optPBE-vdW gives Bi (Pnma) (at 4 GPa) a volume per atom of 32.2 Å^3/atom. As measured, Bi (R-3m) at ambient pressure has a volume of 35.38 Å³/atom (diffraction).

r²SCAN gives orthorhombic La4O4S2Se (Amm2) a volume per atom of 20.6 Å^3/atom.

GGA-PBEsol predicts that rhombohedral Cd3Mg2S3Te2 (R3m) (-1.6% uniaxial deformation along [11-20]) has a volume per atom of 27.4 Å^3/atom.

PET-MAD-S 1.6 (machine-learned potential) predicts that orthorhombic MgSb2 (Immm) has a volume per atom of 26.2 Å^3/atom.

HSE predicts that cubic CaF6Zr has a volume per atom of 19.5 Å^3/atom.

r²SCAN gives Hf2Ga5 (P4/mbm) a volume per atom of 18.3 Å^3/atom.

GGA-PBEsol predicts that tetragonal In8La2Rh (P4/mmm) has a volume per atom of 24.4 Å^3/atom. In the lab, it shows a volume of 24.77 Å³/atom (293 K, diffraction).

r²SCAN+rVV10 gives triclinic C4H14B5NO11 (P-1) a volume per atom of 8.7 Å^3/atom. In the lab, it shows a volume of 9.13 Å³/atom (120 K, diffraction).